{"formula": "ReTa3S6Se2", "sg": "Imm2", "xc": "r2SCAN+D3(BJ)", "remark": "doubtful: it includes the strain energy of another functional's geometry", "ΔEf [eV per atom]": -1.04}
{"formula": "TiNa2OS2", "sg": "P21/c", "case": "at 300 kelvin", "xc": "r²SCAN", "median free path of the heat carriers [nm]": 12, "median vg (heat carriers) [km/s]": 2.5, "τ_median of heat-conducting phonons [ps]": 4.7}
{"formula": "GdFe2Ge2", "sg": "I4/mmm", "xc": "r²SCAN", "incompressibility [GPa]": 112}
{"formula": "ZnPt6W", "sg": "P4/mmm", "xc": "r²SCAN", "W-projected spin moment magnitude from a calculation with spin-orbit coupling [μB]": 0.03}
{"formula": "SnRh3Mn2", "sg": "Cmmm", "xc": "r²SCAN", "electronic density of states at the Fermi level N(EF) [per eV per atom]": 0.20}
{"formula": "AlYC", "sg": "Cmcm", "case": "positive charge carriers (holes)", "xc": "r2SCAN with spin–orbit coupling", "remark": "The undoped crystal's own electrons and holes change the coefficient by 10 μV/K or more up to 10²¹ per cm³ at 300 K, up to 10²¹ at 600 K and up to 10²¹ at 900 K, and the second set's often at heavier doping and lower temperature too. Those values, of which some even have their sign reversed, hang on the overlap, and on giving electrons and holes the same relaxation time. r2SCAN can close a real gap. HSE06 gives these bands no gap", "600 K Seebeck coefficient when doped to 1e+18 carriers per cubic centimeter [μV K⁻¹]": -15, "600 K Seebeck coefficient when doped to 1e+19 carriers per cubic centimeter [μV K⁻¹]": -15, "600 K Seebeck coefficient when doped to 1e+20 carriers per cubic centimeter [μV K⁻¹]": -15, "600 K Seebeck coefficient when doped to 1e+21 carriers per cubic centimeter [μV K⁻¹]": -3}
{"formula": "Ta10Ge7", "sg": "P-31m", "xc": "r²SCAN", "incompressibility [GPa]": 204}
{"formula": "Fm-3m Cu(111) on Pm-3m Ca3PN(110)", "xc": "r2SCAN+rVV10 with HSE06 band edges", "remark": "this method failed a lab check: a barrier's change between two metals on one substrate", "Ec − EF at the interface [eV]": 1.64, "EF − Ev at the interface [eV]": -0.0219}
{"formula": "BaCuSF", "sg": "P4/nmm", "xc": "GGA-PBEsol", "theoretical density [g/cm3]": 5.734, "nearest-neighbor distance averaged over all atoms [Å]": 2.491, "a-axis lattice constant [Å]": 4.037, "unit-cell parameter c [Å]": 8.952, "mean S-site bond distance (CN = 4) [Å]": 2.397, "experiment": "a = 4.123, c = 9.033 Å"}
{"formula": "Ni13Er3B2", "sg": "P6/mmm", "xc": "r²SCAN", "electronic density of states at the Fermi level N(EF) [per eV per atom]": 0.50}
{"formula": "Al2AuSc", "sg": "P4/mmm", "xc": "r²SCAN", "reflectance (λ = 450 nm) [%]": 52, "reflectance (λ = 550 nm) [%]": 52, "reflectance (λ = 633 nm) [%]": 59, "reflectance (λ = 650 nm) [%]": 59}
{"formula": "HgKSbBr6", "sg": "P312", "xc": "r2SCAN+rVV10", "occupation n_5p per Sb atom": 2.1, "occupation n_4p per Br atom": 5.5, "band center ε_4p − E_VBM of occupied Br states [eV]": -1.86}
{"formula": "L21 AlCo2Nb", "xc": "RPA@PBEsol", "remark": "doubtful: it includes the strain energy of another functional's geometry", "ΔEf [eV per atom]": -0.38}
{"formula": "CdAlSbTe", "sg": "R3m", "case": "F on Te's site", "xc": "r2SCAN+rVV10 with HSE06 band edges", "(+1/-1) thermodynamic transition level above the valence band edge [eV]": 0.74, "(+1/-1) thermodynamic transition level below the conduction band edge [eV]": 1.03}
{"formula": "Sn2Ni2Ce", "sg": "P4/nmm", "xc": "r²SCAN", "resistivity × MFP, worst axis [×10⁻¹⁶ Ω m²]": 20.3}
{"formula": "ZnSr2O3", "sg": "Pnma", "case": "(101)-oriented surface, top layer Sr, then 2 O and Sr", "xc": "r²SCAN", "surface energy per unit area [J/m^2]": 1.08}
{"formula": "TiZn8Ag16Si7Se32", "sg": "I-4", "case": "(103)-oriented surface", "xc": "r²SCAN", "surface energy per unit area [J/m^2]": 0.42}
{"formula": "ScLi2CsI6", "sg": "R-3", "xc": "r2SCAN+rVV10", "η of the EFG at Sc": 0.00, "magnitude of e²qQ/h at the Sc site [MHz]": 0.650, "max. NQR freq. (Sc) [MHz]": 0.139, "Vzz at the I nucleus [×10²¹ V/m²]": 15.3, "η of the EFG at I": 0.04, "magnitude of e²qQ/h at the I site [MHz]": 255}
{"formula": "CuCd2GaTe4", "sg": "I-42m", "xc": "derived from AMSET without the carriers' screening of phonons (r2SCAN's bands fitted to HSE06's, with spin-orbit coupling), and from the phonons' Boltzmann equation (r2SCAN)", "ZT_max (p-type, T = 600 K, κph scaled from 300 K)": 0.394}
{"formula": "ZnBeGe2As4", "sg": "I-42m", "xc": "r²SCAN", "incompressibility [GPa]": 74}
{"formula": "GaSe2", "sg": "P1", "case": "chlorine-on-selenium substitution, 1a (0.5, 0.89, 0.24)", "xc": "r2SCAN+rVV10 with HSE06 band edges", "(+1/-1) thermodynamic transition level above the valence band edge [eV]": 0.80, "(+1/-1) thermodynamic transition level below the conduction band edge [eV]": 0.80}
{"formula": "TaScO4", "sg": "P21/c", "xc": "LAK", "CBM effective mass [m₀]": 0.70}
{"formula": "Au2PtTi3", "sg": "P4/mmm", "xc": "HSE", "magnetic moment [μB per atom]": 0.56}
{"formula": "Ni4YGe", "sg": "Cmmm", "xc": "r²SCAN", "unscreened free-carrier plasma energy ħω_p [eV]": 4.36, "lowest unscreened intraband plasma energy over electric-field directions [eV]": 3.82, "lowest plasmon energy [eV]": 16.26, "−ε1/ε2 at 633 nm": 0.48, "αs (opaque sample) [%]": 34, "T_vis of a 10 nm film [%]": 29}
{"formula": "PdZrTe2", "sg": "P3m1", "xc": "r2SCAN+rVV10 shifted to the HSE06 gap", "static index of refraction (electronic only)": 3.40, "high-frequency dielectric constant ε∞": 11.6, "refractive index n (λ = 589 nm)": 4.21, "double refraction at long wavelengths": 0.353, "refractive-index anisotropy at 589 nm": 0.952, "direct optical absorption onset E_onset at 1 μm⁻¹ [eV]": 1.18}
{"formula": "AlSc4SeS2", "sg": "P2/m", "xc": "r²SCAN", "cell volume per atom [Å³/atom]": 19.5}
{"formula": "La2Au4GeSi3", "sg": "P-4m2", "case": "(001) surface, ending in La over Si", "xc": "r²SCAN", "electron work function [eV]": 2.18}
{"formula": "Sc5Ir2In4", "sg": "Pbam", "case": "193Ir Mössbauer spectrum", "xc": "r²SCAN", "Ir isomer shift relative to Ir metal [mm/s]": 1.41}
{"formula": "CsRbPdBr4", "sg": "Pmmm", "xc": "r2SCAN+rVV10 shifted to the HSE06 gap", "theoretical offset of the absorption onset above the band gap [eV]": 0.84, "direct optical absorption onset E_onset at 10 μm⁻¹ [eV]": 3.85, "direct-transition absorption coefficient α(589 nm) [per μm]": 0.00, "ideal solar conversion efficiency of a 0.5 micron thick PV cell without phonon-assisted absorption [%]": 1.3}
{"formula": "Ir2Ni8Zn", "sg": "C2/m", "xc": "HSE", "remark": "doubtful: it includes the strain energy of another functional's geometry", "ΔEf [eV per atom]": 0.11}
{"formula": "TiSe2", "sg": "P63/mmc", "xc": "HSE", "theoretical E_gap [eV]": 0.00, "experiment": "TiSe2 (P-3m1): band gap 0.07 eV"}
{"formula": "IrGe", "sg": "Pnma", "xc": "BEEF-vdW, with its ensemble's spread", "ΔEf [eV per atom]": -0.27, "experiment": "formation enthalpy -66.21 kJ/mol (direct synthesis calorimetry)"}